## triclinic P4RuSi4 (P1, #1)
HSE06 hybrid DFT results
computed band gap: 2.23 eV
lab value: band gap = 1.9 eV (powder, diffuse reflectance)

## orthorhombic InMnO3 (Pnma, #62)
r2SCAN+rVV10 results
current spin polarization P (maximized over direction): 0.0 %
maximum altermagnetic splitting ΔE_max: 0.00 eV
average altermagnetic (AM) splitting of opposite-spin bands: 0.000 eV
altermagnetic (AM) stabilisation energy ΔE = min(E_non-AM) − min(EAM): -60.2 meV per magnetic atom

## δ-AlHO2 (Pmn21, #31)
PBE+D3(BJ) results
atomic volume: 7.2 A^3/atom
lab value: volume = 7.05 Å³/atom (diffraction)

## orthorhombic Cs3LaSb2 (Ibam, #72)
r2SCAN+rVV10 results
crystallographic density Dx: 4.16 g/cm^3
E_coh: 2.85 eV/atom